First-principles data

According to HSE06 hybrid DFT, ZrPt4Sn (space group F-43m) has a near-Fermi-level density of states (DOS, window half-width ≈ 0.2 eV) of 0.333 states/eV per atom, a VRH shear modulus G of 60.99 GPa, a Hill Young's modulus E_H of 166.9 GPa, an elastic stiffness c11 of 271.5 GPa, an elastic stiffness c12 of 180.5 GPa and an elastic stiffness c44 of 74.22 GPa.

According to r²SCAN+rVV10, C10H12Ag2N2O6S8 (space group No. 14) has a m_e* of 3.00 m0.

According to r²SCAN+rVV10 with HSE06 band edges, P42/n Zr3Si(110) on F-43m AlP(110) (remark: this method failed a lab check: a barrier's change between two metals on one substrate) has a Schottky barrier Φ_n of 0.65 eV and a Schottky barrier Φ_p of 1.62 eV.

According to r2SCAN meta-GGA, Sr2Pd4AlGe3 (space group No. 115) has an Al quadrupolar coupling constant C_Q (absolute value) of 4.18 MHz and a highest ν_NQR(Al) of 1.25 MHz.

At the SevenNet-l3i5 (machine-learned potential) level, SnPtO4 (space group No. 65) ((100) in-plane biaxial strain of +1.5%) shows an elastic strain energy of 7.870 meV per atom and a mean in-plane normal stress in the tension-positive convention of 6.705 GPa.

At the r2SCAN meta-GGA level, InTaSe2 (space group P-6m2) shows a main component V_zz of the EFG tensor at In of 5.53 ×10²¹ V/m², a quadrupole asymmetry parameter for indium of 0.00, an In quadrupolar coupling constant C_Q (absolute value) of 103 MHz, a highest ν_NQR(In) of 17.2 MHz, a main component V_zz of the EFG tensor at Ta of -12.0 ×10²¹ V/m² and a quadrupole asymmetry parameter for tantalum of 0.00.

At the r2SCAN meta-GGA level, Ta3Ir5 (space group Amm2) (at 12 GPa) shows a unit-cell edge length a of 4.484 Å, a lattice parameter b of 5.543 Å, a lattice parameter c of 9.549 Å, a volumetric mass density of 21.05 g cm⁻³, an average nearest-neighbour interatomic distance of 2.694 Å and a shortest Ir–neighbor distance in the first coordination shell of 2.685 Å.

At the DSH level, AlB4N5 (space group No. 82) ((001) in-plane biaxial strain of +4.5%) shows a computed E_g (direct) of 7.282 eV.

According to r2SCAN meta-GGA, TiRu6P4 (space group P-6m2) has an E_form of -0.7 eV/atom.

According to r²SCAN+rVV10, C16H16N2O5Zn (space group No. 2) has a mean Bader charge on nitrogen atoms of -1.36 e, a mean Bader charge on hydrogen atoms of 0.15 e, a mean Bader charge on zinc atoms of 1.32 e, a mean Bader charge on carbon atoms of 0.33 e and a mean Bader charge on oxygen atoms of -1.26 e.

According to PBEsol+U, CuNiO2 (space group No. 47) (superlattice with a 1 + 1 repeat) has a near-Fermi-level density of states (DOS, window half-width ≈ 0.4 eV) of 0.376 states/eV per atom.

At the r2SCAN meta-GGA level, Si64Se (space group P-43m) shows a V/N of 20 Å^3/atom.

According to r2SCAN meta-GGA, Na3Ag2HP4O14 (space group No. 2) has a mean Bader charge on sodium atoms of 0.90 e, a mean Bader charge on silver atoms of 1.11 e, a mean Bader charge on hydrogen atoms of 0.67 e, a mean Bader charge on phosphorus atoms of 3.86 e and a mean Bader charge on oxygen atoms of -1.50 e.

At the r2SCAN meta-GGA level, Pd4P (space group No. 88) shows an interband imaginary permittivity ε″ at 0.5 eV of 106, an interband imaginary permittivity ε″ at 0.75 eV of 58, an interband imaginary permittivity ε″ at 1 eV of 37, an interband imaginary permittivity ε″ at 1.25 eV of 29, an interband imaginary permittivity ε″ at 1.5 eV of 23 and an interband imaginary permittivity ε″ at 2 eV of 15.

According to r²SCAN+rVV10, CdCl2 (cadmium dichloride) (space group No. 166) has an rms atomic displacement of cadmium per Cartesian direction at 298 K of 0.143 Å and an rms atomic displacement of chlorine per Cartesian direction at 298 K of 0.136 Å.

At the r2SCAN meta-GGA level, Ba2Pd3InGa4 (space group No. 115) shows a real part of the relative permittivity at 633 nm of -8.1 and an imaginary part of the dielectric function at 633 nm of 16.

At the HSE06 hybrid DFT level, PbFe(BO3)2 (space group No. 148) shows a computed bandgap of 0.6 eV.

According to BLYP, Ba (space group Im-3m) has a bulk modulus K of 8 GPa. As measured, it has a bulk modulus of 9.3 GPa (quoted experiment).

According to r2SCAN meta-GGA, 6H-SiC(0001) with a ZrGa2 overlayer has an interface energy of 1.99 J m-2.

According to r2SCAN meta-GGA, ordered In0.25Ga0.75 (space group No. 225) has a computed bandgap of 0.0 eV.

At the r²SCAN with HSE06 band edges level, a P atom occupying a C lattice site in CaC2 (calcium dicarbide) (space group No. 139) (growth conditions most conducive to defect formation) shows a formation energy in the +1 charge state with the Fermi level at the valence band maximum of 1.38 eV and a formation energy in the 0 charge state with the Fermi level at the valence band maximum of 3.92 eV.

According to r2SCAN meta-GGA, K2Ca3F8 (space group No. 12) has an energy above the ground-state hull of 69 meV per atom, a cohesive energy E_c of 4.92 eV/atom and a volumetric mass density of 2.39 g cm⁻³.

At the r2SCAN meta-GGA level, L12 VCo3 ((111) in-plane biaxial strain of +2%) shows a V/N of 11 Å^3/atom. In the lab, unstrained VCo3 (P6/mmm) shows a volume of 11.21 Å³/atom (diffraction).

According to r²SCAN+U, Tl2AcPu3O12 (space group C2/m) has an energy above the ground-state hull of 158 meV per atom and a volumetric mass density of 8.35 g cm⁻³.

At the dielectric-dependent PBE0 level, amorphous Si1O1.22N0.52 on Ga2AsSb (remark: a learned potential made the glass; this method failed its lab check) shows a computed band-gap energy of the gate insulator of 6.575 eV.

At the r²SCAN+rVV10 level, Fd-3m Ca2Nb2O7(110) with a Pm-3m ScAl3(110) overlayer shows a shortest interatomic distance across the interface of 1.75 Å and an interface dipole Δ of 0.17 eV.

At the r2SCAN meta-GGA level, ordered Sc3In0.75Al0.25 (space group No. 123) shows a magnetic moment at the Al site of -0.07 μB.

According to r²SCAN+U, columbite-type nickel(II) metavanadate has a constant-volume specific heat (Cv, 298 K) of 0.630 J/g·K.

At the r2SCAN meta-GGA level, ordered Rb0.5K1.5ZnPb (space group No. 6) shows an energy offset between the first and second valence bands of 0.48 eV.

According to r2SCAN meta-GGA, V6IrAs (space group Pm-3) has a g(E_F) of 1.04 per eV per atom.

According to r²SCAN+rVV10, GeAs4S8 (space group No. 216) has a distance between the nearest germanium and sulfur atoms of 2.22 Å and a distance between the nearest arsenic and sulfur atoms of 2.43 Å.

At the DFT-LDA level, AgHf2N3 (space group No. 164) shows a V/N of 12 Å^3/atom.